Computed values

* hexagonal Au2La (P6/mmm, #191), spin-unpolarized: r2SCAN volumetric mass density 12.14 g/cm^3, cohesive energy of the solid 4.48 eV per atom, electronic density of states at the Fermi level N(EF) 0.723 per eV per atom
* trigonal SnCdTeO6 (P312, #149): r2SCAN electronic contribution to the dielectric constant from r2SCAN 3.84
* 2H delafossite InAgO2: PBEsol volume per atom 14.7 Å^3/atom [experiment: InAgO2 (R-3m): volume = 14.63 Å³/atom (diffraction)]
* tetragonal PdHf2H2 (I4/mmm, #139): anisotropic Eliashberg theory in PBEsol Tc (aniso. Eliashberg) 5.0 K